| Crystal | Space group | System | observed | Functional | Calculated min. direct gap [eV] |
|---|---|---|---|---|---|
| zinc-blende ZnS | - | (001) in-plane biaxial strain of +2.4%, no out-of-plane cell relaxation | unstrained ZnS (F-43m): band gap 3.7 eV (295 K, optical transmission) | DFT-PBE | 1.982 |
| As2Sr2Zn | I4/mmm | - | - | HSE06@PBE | 1.315 |
| InKSe2 | I4/mcm | - | InKSe2 (C2/c): band gap 2.71 eV (film, UV/visible spectroscopy) | SCAN | 2.274 |
| CaF3Li | Pm-3m | - | - | hybrid DFT (HSE06) | 9.496 |
| AlB2N3 | I-4m2 | +1.6% biaxial strain in the (001) plane | - | PBE0@PBE | 5.546 |
| lithium fluoride (LiF) | Fm-3m | under biaxial strain of -2% in the (111) plane | unstrained LiF (NaCl structure, Fm-3m): band gap 13.6 eV | GW (G0W0@LDA) | 14.35 |
| delafossite CuInO2 | R-3m | (11-20) surface, 10.1 Å film | - | hybrid DFT (HSE06) | 1.402 |
| antifluorite dirubidium selenide | - | - | - | GW (G0W0@LDA) | 3.551 |
| B3 beryllium selenide | - | P = 8 GPa | BeSe (zincblende, F-43m) at ambient pressure: smallest direct gap 5.5 eV (direct gap at zone centre) | HSE06+D3(BJ) | 5.979 |
| KS3Ta | R3m | P = 4 GPa | - | PBE0 | 2.828 |
| HgS2Sn | P-4m2 | - | - | HSEsol | 1.110 |
| chalcopyrite-type N2NaP | - | under biaxial strain of +4.5% in the (001) plane | - | GW (G0W0@PBE) | 6.348 |
| Al2PAs | P3m1 | +3.6% biaxial strain in the (0001) plane | - | hybrid DFT (HSE06) | 2.000 |
| Si3Sn | P-4m2 | uniaxial [100] strain of -0.8% | - | DFT (r2SCAN) | 0.607 |
| GeSi3 | P3m1 | -3% biaxial strain in the (0001) plane | - | GW (G0W0@PBE) | 1.733 |
| IrSbTe | Pca21 | (010) face, d_slab = 12.8 Å | - | DFT (LDA) | 0.560 |